Calculated properties

KGaI2 [Cm, no. 8]; r2SCAN+rVV10; band centre from the valence band top (filled shells, I 5p): -2.11 eV
Ba2Au6Ge [P-3m1]; r2SCAN; permittivity at 633 nm (ε1): -5.8; permittivity at 633 nm (ε2): 18
AuZn2Sn [Cm, no. 8]; r2SCAN; energy of formation: -0.01 eV/atom
Li3EuMnN3 [R-3, no. 148]; HSE06; calculated band gap: 1.15 eV
SrLuAgSe3 [Cmcm, no. 63], constrained to the SrLaAgSe3 lattice; r2SCAN (remark: without LO-TO splitting); top optical phonon: 171 cm-1
BaPtSbO6 [P312, no. 149]; r2SCAN; magnetisation: 0.083 T; spin polarisation at Fermi level: -98 %
ordered Hf0.5Ti0.5S2 [C2/m, no. 12], 2D form, thickness of 3 layers; rVV10; cleavage energy: 0.42 J/m2
Mo [Im-3m], (211) surface; r2SCAN; work function: 4.09 eV; vs experiment: work function = 4.36 eV ((211) face)
Cu2NiGeO4 [P2/m, no. 10]; r2SCAN+U; mean spins with what they induce (Ni): 2 μB
Ba2TiS2Te2 [I4/mmm, no. 139]; PBEsol; bulk modulus: 50 GPa
anti-K2NiF4-type Ba4Bi2O, (001) face; r2SCAN+rVV10; surface energy: 0.40 J/m2
KCuFe(PO4)2 [P21/c, no. 14]; r2SCAN+U; hole mass (along c): 11 m_e; hole mass (along b): 13 m_e